Calculated properties

| Formula | Symmetry | Case | expt. | Theory | Remark | net magnetization [Bohr magnetons per atom] |
|---|---|---|---|---|---|---|
| Ba2MgAs2 | Ibam | - | - | r²SCAN | - | 0.00 |
| monoclinic Rb2K3TeO6 | C2/m | - | - | r²SCAN | - | 0.08 |
| CrNiRuRh | Pmmm | - | - | r²SCAN | - | 0.05 |
| monoclinic CaMoF5 | C2/c | - | - | r2SCAN+U | - | 0.43 |
| orthorhombic VMnIrNi | Pmmm | +1% strain applied along the [100] axis | - | r2SCAN+rVV10 | doubtful | 0.59 |
| La2MgNiO6 | R-3 | - | - | r2SCAN+U | - | 0.00 |
| tetragonal Co3Ga | I4/mmm | - | - | GGA-PBEsol | - | 0.93 |
| monoclinic Fe5O(PO4)3 | P21/m | - | - | r2SCAN+U | - | 0.00 |
| tetragonal Mn6FeZnN2 | P4/mmm | - | - | r²SCAN | the magnetic order is undecided | 0.00 |
| SrMoF7 | P21 | - | - | r2SCAN+U | - | 0.11 |
| tetragonal ZrPd2Al5 | I4/mmm | - | - | r²SCAN | - | 0.00 |
| Ag2CuRhO4 | P2/m | - | - | r²SCAN | - | 0.00 |
| triclinic Au9Si2O8(NO3) | P1 | - | - | r²SCAN | - | 0.00 |
| ErFeO3 orthoferrite | - | - | - | GGA-PBEsol | in its own antiferromagnetic order; 4f moments left out | 0.00 |
| TiNb6Mo | Cmmm | - | - | r²SCAN | - | 0.00 |
| cubic Rh2FeSn | Fm-3m | - | Rh2FeSn (I4/mmm): saturation moment per atom 0.925 μB | r²SCAN | - | 0.00 |